DFT results

At the r2SCAN+rVV10 level, CmPS3 [P-1] shows a mean atomic volume of 24.7 Å³ per atom.
According to GGA-PBEsol, Zn2GeO4 [I-42d] (P = 2.5 GPa) has a mean atomic volume of 11.8 Å³ per atom. In the lab, Zn2GeO4 (R-3) at ambient pressure shows a volume of 13.41 Å³/atom (diffraction).
At the r²SCAN level, a random alloy of Ti3Ga0.75Ge0.25C2 [P6_3/mmc] shows a mean atomic volume of 12.4 Å³ per atom.
According to GGA-PBEsol, MgHgZn2Se4 [P3m1] has a mean atomic volume of 24.8 Å³ per atom.
According to r²SCAN, Pd5Se2 [C2/c] has a mean atomic volume of 16.4 Å³ per atom.
At the r2SCAN+rVV10 level, YFe [R-3m] shows a mean atomic volume of 23.0 Å³ per atom.
According to GGA-PBEsol, MgLaCu2 [P6_3/mmc] has a mean atomic volume of 20.0 Å³ per atom.
According to GGA-PBEsol, AlB4P3As2 [R3m] (at 6 GPa) has a mean atomic volume of 13.3 Å³ per atom.
At the PET-OMat-S (machine-learned potential) level, GaZn2Ge [R3m] shows a mean atomic volume of 18.8 Å³ per atom.
At the r²SCAN level, a random alloy of Zn0.75Cu0.25WO4 [P2/c] shows a mean atomic volume of 11.0 Å³ per atom.
According to MACE-MPA-0 (machine-learned potential), PdAuAgIn [F-43m] has a mean atomic volume of 18.1 Å³ per atom.
According to DFT-LDA, Cd4SbAsI2 [I-4] has a mean atomic volume of 34.0 Å³ per atom.